Computed values

[MS2] ordered LaP0.5Sb0.5 (R-3m): computed VBM–CBM gap = 0.0 eV
[DFT-HSE06] C14H11N3O5 (P-1): computed VBM–CBM gap = 2.9 eV
[DFT-HSE06] FrScS2 (R-3m): computed VBM–CBM gap = 2.5 eV
[HSE06+D3(BJ)] elemental phosphorus (P) (Amm2), (001) plane strained biaxially by -1%: computed VBM–CBM gap = 1.5 eV [experiment: unstrained P (black phosphorus (orthorhombic), Cmce): band gap 0.33 eV (4.4 K, scanning tunneling spectroscopy)]